DFT results

With DFT-r2SCAN, we obtain for Ba₈Sr₂Ag [C2/m] a second-order elastic constant C44 of 7.3 GPa, a second-order elastic constant C55 of 5.8 GPa, a second-order elastic constant C66 of 5.7 GPa, a second-order elastic constant C15 of -1.2 GPa, a second-order elastic constant C25 of -2.1 GPa and a second-order elastic constant C35 of 3.6 GPa. With r2SCAN with HSE06 band edges, we obtain for Ge(110) contacted by VNi₂Ga (remark: this method failed its lab check) a φBn of 0.39 eV and a φBp of 0.27 eV. Calculations on NiTi [P2₁/m] (+2% uniaxial strain along [100]) with DFT-PBEsol yield a frequency of the lowest Γ-point optical mode (negative values denote imaginary frequencies) of 143.3 cm^-1. Calculations on InPSe₂S₂ [C2] with DFT-r2SCAN yield a NLO coefficient d_powder of 36.9 pm/V, a d_max for E(2ω) ∥ E(ω) of 53.8 pm/V and a Miller's rule coefficient Δ of 0.305 pm/V. With r2SCAN+U shifted to the HSE06 gap, we obtain for CaMo₂O(PO₄)₂ [Pnma] a refractive index na at 589 nm of 1.92, a refractive index for 589 nm light polarised parallel to the b-axis of 1.91 and a c-axis refractive index at 589 nm of 1.88. Calculations on DyErY₂N₄ [P2/m] with DFT-HSE06 (remark: 4f levels left out) yield a theoretical E_gap of 1.00 eV. Calculations on MgNiF4 [Cmmm] with DFT-HSE06 yield a theoretical smallest direct band-gap energy Eg,dir of 6.36 eV. Calculations on Ho4OsBr4 [C2/c] with r2SCAN+rVV10 (remark: 4f levels left out) yield an E_hull of 0.0 meV atom⁻¹, a crystal density of 7.82 g/cc and a formation energy with SOC of -1.487 eV atom⁻¹. With r2SCAN+rVV10, we obtain for Ba2Y2Bi2S [I4/mmm] a magnetic moment of 0.00 μB per atom. With DFT-r2SCAN, we obtain for Na₃VO₄·3H₂O [R3] a Fröhlich α (electrons) of 9.71, a Fröhlich coupling constant α for holes of 12.5 and an effective longitudinal optical phonon frequency of 59 meV. With r2SCAN+U, we obtain for SrCaNiF₆ [P3̄1c] a Curie-Weiss temperature θCW of -0.11 K. Calculations on Li3Sc2VO6 [P-1] with r2SCAN+U yield an E_hull of 39 meV atom⁻¹ and a crystal density of 3.65 g/cc. With DFT-HSE06, we obtain for SrAg2Te2 [P-3m1] an E_f of -0.90 eV atom⁻¹. With r2SCAN shifted to the HSE06 gap, we obtain for δ-Lu₆UO₁₂ a direct absorption onset at α = 1 μm⁻¹ of 4.38 eV, a theoretical energy difference ΔE (absorption onset minus band gap) of 0.77 eV, a direct absorption onset at α = 10 μm⁻¹ of 4.90 eV, an α_direct at λ = 589 nm of 0.00 per μm and a η_max of an ideal 0.5 μm thick solar cell (direct transitions only) of 0.2 %. Calculations on Ba₄Ru₃O₁₀ [Cmce] with DFT-HSE06 yield a modulus of elasticity in shear (isotropic) of 49.0 GPa, a Young's modulus (isotropic average) of 128 GPa, an aggregate Poisson's ratio of 0.302, an elastic stiffness constant C11 of 187 GPa, an elastic stiffness constant C12 of 76.2 GPa and an elastic stiffness constant C13 of 66.9 GPa. Calculations on holes in Ag₉BS₆ [P1] with HSE06 + spin-orbit coupling yield a largest ratio of power factor to scattering time at 300 K of 11 ×10¹⁰ W/(m K² s), a largest ratio of power factor to scattering time at 600 K of 24 ×10¹⁰ W/(m K² s) and a largest ratio of power factor to scattering time at 900 K of 30 ×10¹⁰ W/(m K² s). With r2SCAN+rVV10, we obtain for C6H2CdN2O4 [P21/c] a mean atoms-in-molecules (AIM) basin volume for Cd of 15.4 Å^3, a mean atoms-in-molecules (AIM) basin volume for C of 7.4 Å^3, a mean atoms-in-molecules (AIM) basin volume for O of 16.0 Å^3, a mean atoms-in-molecules (AIM) basin volume for N of 13.8 Å^3 and a mean atoms-in-molecules (AIM) basin volume for H of 5.4 Å^3. Measurements on Lu2Si2O7 (C2/m) at ambient pressure find a volume of 12.51 Å³/atom (293 K, diffraction). Calculations on thortveitite-type Lu₂Si₂O₇ (at 3 GPa) with DFT-HSE06 yield a volume of 12.4 Å^3/atom. Calculations on Ti₈ON₇ [Fm3̄m] with DFT-r2SCAN yield an average linear coefficient of thermal expansion (CTE) at 100 K of 2.0 ppm/°C, an average linear coefficient of thermal expansion (CTE) at 200 K of 4.9 ppm/°C, an average linear coefficient of thermal expansion (CTE) at 300 K of 6.5 ppm/°C, an average linear coefficient of thermal expansion (CTE) at 400 K of 7.4 ppm/°C, an average linear coefficient of thermal expansion (CTE) at 500 K of 7.9 ppm/°C and an average linear coefficient of thermal expansion (CTE) at 700 K of 8.3 ppm/°C. Calculations on Na₃K₃Zn₂NiO₆ [P31m] with DFT-HSE06 yield a maximum local spin moment of 1.874 μ_B. With DFT-r2SCAN, we obtain for CuMnCrSe₄ [Imma] a G of 30.1 GPa, a Young's modulus E of 79.7 GPa, a Poisson ratio of 0.32, a crystal density of 5.74 g/cc, a bulk modulus B of 75.6 GPa and a universal elastic anisotropy (AU) of 0.06. With r2SCAN+rVV10, we obtain for the Tl(0001)/YVO₄(110) interface an interface spacing of 2.51 Å. Calculations on the Y(0001)/Y-terminated YB₂(112̄1) interface with r2SCAN+rVV10 yield a work of separation (WoS) of 1.96 J/m2, a Wad (capped at 2γ_metal) of 1.96 J/m2, a Young–Dupré contact angle of 51 ° and an interface spacing of 1.93 Å. With DFT-r2SCAN, we obtain for MgCdO2 [Cm] (remark: signs depend on the cell's orientation) a piezoelectric stress coefficient e11 of -0.94 C/m2, a piezoelectric stress coefficient e12 of 0.35 C/m2, a piezoelectric stress coefficient e13 of 0.54 C/m2, a piezoelectric stress coefficient e15 of -0.32 C/m2, a piezoelectric stress coefficient e24 of 0.78 C/m2 and a piezoelectric stress coefficient e26 of 0.34 C/m2. With r2SCAN+rVV10 shifted to the HSE06 gap, we obtain for 2H-TaS2 [P63/mmc] a theoretical energy difference ΔE (absorption onset minus band gap) of 0.02 eV, an α_direct at λ = 589 nm of 12 per μm and a η_max of an ideal 0.5 μm thick solar cell (direct transitions only) of 12.3 %. With DFT-r2SCAN, we obtain for Sc3Ni2Zn [P4/mmm] (-2.4% biaxial strain in the (100) plane) a frequency of the lowest Γ-point optical mode (negative values denote imaginary frequencies) of 91.55 cm^-1. Calculations on BaCN2 [R-3m] with DFT-r2SCAN yield a mean atoms-in-molecules (AIM) basin volume for Ba of 27.4 Å^3, a mean atoms-in-molecules (AIM) basin volume for C of 8.8 Å^3 and a mean atoms-in-molecules (AIM) basin volume for N of 21.8 Å^3. Calculations on the neutral Si vacancy (VSi) in Cu₃SiTe₄ [I4̄2m] (32-atom cell) with r2SCAN+SOC yield an electronic density of states near the Fermi level (within about 0.4 eV) of 0.520 states/eV per atom. With DFT-r2SCAN, we obtain for ErRhGa [Pnma] a second-order elastic constant C11 of 168 GPa, a second-order elastic constant C12 of 97.0 GPa, a second-order elastic constant C13 of 81.9 GPa, a second-order elastic constant C22 of 156 GPa, a second-order elastic constant C23 of 126 GPa and a second-order elastic constant C33 of 188 GPa. With r2SCAN+rVV10, we obtain for ordered W₀.₂₅Mo₀.₇₅Te₀.₅Se₁.₅ [P6̄m2] a mean atoms-in-molecules (AIM) basin volume for W of 15.9 Å^3, a mean atoms-in-molecules (AIM) basin volume for Mo of 14.1 Å^3, a mean atoms-in-molecules (AIM) basin volume for Te of 27.7 Å^3 and a mean atoms-in-molecules (AIM) basin volume for Se of 24.7 Å^3. Calculations on Ag5NpBr12 [P-1] with r2SCAN+rVV10 yield a magnetic moment of 0.00 μB per atom. Calculations on La₆PdAu [I4/mmm] with DFT-r2SCAN yield a mean atoms-in-molecules (AIM) basin volume for La of 30.4 Å^3, a mean atoms-in-molecules (AIM) basin volume for Pd of 28.4 Å^3 and a mean atoms-in-molecules (AIM) basin volume for Au of 31.6 Å^3.